DFT results

r2SCAN run on Ge2 La6 Si1 [No. 71] finished: reflectivity at 450 nm = 52 %, reflectivity at 550 nm = 54 %, reflectivity at 633 nm = 58 %, reflectivity at 650 nm = 58 %
HSE06 run on zinc-blende SiGe [F-43m], P on Si's site, an ordered alloy (remark: P_Si(+1) can rearrange into a lower defect) finished: total magnetic moment in charge state +1 = 0 μB
r2SCAN run on Cd on top of amorphous HfSiO4 (remark: a learned potential made the glass; this method failed a lab check: effective work function on HfO₂) finished: gate electrode EWF = 4.04 eV
r2SCAN+U run on F3 O3 V2 [No. 1] finished: electron occupation of the 3d subshell per vanadium atom = 2.8, DOS-weighted average of E − E_VBM over occupied V 3d states = -4.00 eV, electron occupation of the 2p subshell per oxygen atom = 4.6, DOS-weighted average of E − E_VBM over occupied O 2p states = -3.37 eV, electron occupation of the 2p subshell per fluorine atom = 5.6, DOS-weighted average of E − E_VBM over occupied F 2p states = -4.41 eV
SevenNet-0 (machine-learned potential) run on Hf2Ti2CN3 [P-3m1] finished: Hill shear modulus = 115.7 GPa, VRH Young's modulus = 306.5 GPa, elastic tensor component C11 = 444.8 GPa, elastic tensor component C12 = 228.9 GPa, elastic tensor component C13 = 191.2 GPa, elastic tensor component C33 = 506.8 GPa
r2SCAN run on Ag7 Al3 [No. 6] finished: small-sphere absorption in water over the 400–700 nm range = 17 μm²/μm³, small-sphere absorption in water over the 700–1350 nm range = 2.5 μm²/μm³
r2SCAN run on CaFe2O4-type SrY2O4, at 300 K finished: κL along a = 3.1 W/(m K), LTC along the b-axis = 7.2 W/(m K), lattice thermal conductivity along the c axis = 2.9 W/(m K); vs lab value: thermal conductivity 7.6 W/(m K) (polycrystal, 300 K, 98.8% dense, laser flash), thermal conductivity 7.6 W/(m K) (polycrystal, 99% dense, 300 K, laser flash with DSC heat capacity)
r2SCAN run on Ga1 O6 Te1 Y1 [No. 163] finished: avg. Bader charge (Y) = 2.36 e, avg. Bader charge (Ga) = 2.02 e, avg. Bader charge (Te) = 3.46 e, avg. Bader charge (O) = -1.31 e
HSE06 + spin-orbit coupling run on Ge3 O8 Sn1 [No. 71], hole-type charge carriers finished: thermopower S with 1e+18 carriers/cm³ at 600 K = 630 μV/K, thermopower S with 1e+19 carriers/cm³ at 600 K = 432 μV/K, thermopower S with 1e+20 carriers/cm³ at 600 K = 241 μV/K, thermopower S with 1e+21 carriers/cm³ at 600 K = 92 μV/K
r2SCAN+rVV10 with HSE06 band edges run on Fm-3m SrO(100) on Fm-3m KF(100) finished: valence band step from the substrate to the film = 3.48 eV, conduction band step from the substrate to the film = -0.146 eV
r2SCAN run on Bi12 O20 Ti1 [No. 197], (100) facet, top layer 2 O, then Bi2O2, from the bulk band edges finished: surface ionization potential = 5.93 eV
r2SCAN+rVV10 run on Cs2 Ni1 Se4 Ta1 [No. 15] finished: E_hull = 9 meV/atom, cohesive energy of the solid = 4.32 eV/atom, crystal density = 5.22 g cm⁻³, formation energy per atom including spin-orbit coupling = -1.113 eV/atom
r2SCAN run on Ca1 Fe1 Si2 [No. 11] finished: avg. Bader charge (Ca) = 1.35 e, avg. Bader charge (Fe) = -0.16 e, avg. Bader charge (Si) = -0.59 e
r2SCAN run on Fe6 Mo2 P3 [No. 59] finished: main component Vzz of the EFG tensor at Mo = -2.82 ×10²¹ V/m², Mo quadrupolar asymmetry parameter ηQ = 0.20, magnitude of the Mo quadrupole coupling constant = 1.50 MHz, highest-frequency Mo NQR line = 0.447 MHz
r2SCAN shifted to the HSE06 gap run on calcite-type GaBO3 finished: direct-transition absorption onset at α = 1 × 10⁴ cm⁻¹ = 6.28 eV, theoretical energy difference ΔE (absorption onset minus band gap) = 0.02 eV, direct-transition absorption onset at α = 10 × 10⁴ cm⁻¹ = 8.04 eV, α_direct at λ = 589 nm = 0.00 per μm, ideal solar cell efficiency for a 0.5 μm thick absorber with direct absorption only = 0.0 %
r2SCAN run on Ir1 Mg1 [No. 65] finished: theoretical band-gap energy = 0.00 eV
r2SCAN with HSE06 band edges run on Cu2ZnSnSe4 [I-42m], Li on Zn's site finished: (0/-1) CTL above the VBM = 0.05 eV, (0/-1) CTL below the CBM = 0.56 eV
HSE12s run on Pt3 Si1 Y2 [No. 166], on the lattice of Y2Rh3Si finished: theoretical band-gap energy = 0.00 eV
r2SCAN shifted to the HSE06 gap run on F5 K1 Se1 [No. 62] finished: refractive index along the a axis at 589 nm = 1.48, index of refraction along b at a wavelength of 589 nm = 1.60, RI at 589 nm (along c) = 1.59
r2SCAN + spin-orbit coupling run on Ca1 Ga2 [No. 194] (remark: The undoped crystal's own electrons and holes change the coefficient by 10 μV/K or more up to 10²⁰ per cm³ at 300 K, up to 10²⁰ at 600 K and up to 10²¹ at 900 K, and the second set's often at heavier doping and lower temperature too. Those values, of which some even have their sign reversed, hang on the overlap, and on giving electrons and holes the same relaxation time. r2SCAN can close a real gap. HSE06 gives these bands no gap) finished: undoped electrical conductivity over relaxation time along the a axis at room temperature = 91 ×10¹⁸ per Ω m s, undoped electrical conductivity over relaxation time along the a axis at 600 K = 94 ×10¹⁸ per Ω m s, undoped electrical conductivity over relaxation time along the a axis at 900 K = 99 ×10¹⁸ per Ω m s, σc/τ (undoped, 300 K) = 43 ×10¹⁸ per Ω m s, σc/τ (undoped, 600 K) = 45 ×10¹⁸ per Ω m s, σc/τ (undoped, 900 K) = 49 ×10¹⁸ per Ω m s
r2SCAN with HSE06 band edges run on Be1 Ge1 N2 [No. 33], hydrogen interstitial (H_i) finished: (+1/-1) CTL above the VBM = 3.29 eV, (+1/-1) CTL below the CBM = 1.74 eV
r2SCAN+rVV10 with HSE06 band edges run on In2 Mo1 O10 Te2 [No. 14], hydrogen interstitial (H_i), in the growth that favours it most finished: formation energy at the VBM for charge state +1 = -1.43 eV, formation energy at the VBM for charge state 0 = 1.23 eV, formation energy at the VBM for charge state -1 = 5.01 eV
r2SCAN run on Ag1 La2 Pd2 [No. 127] finished: avg. Bader charge (La) = 1.47 e, avg. Bader charge (Pd) = -1.14 e, avg. Bader charge (Ag) = -0.65 e
r2SCAN+U run on CsK2CrO4 [I-42m] finished: electron effective mass mn* (density of states) = 1.6 mₑ, Nc at room temperature = 5e+19 cm⁻³, energy offset of the next same-spin conduction band = 1.72 eV, E_CBM(opposite spin) − E_CBM = 0.86 eV, hole effective mass mp* = 7.6 mₑ, m*_DOS,h = 8.4 mₑ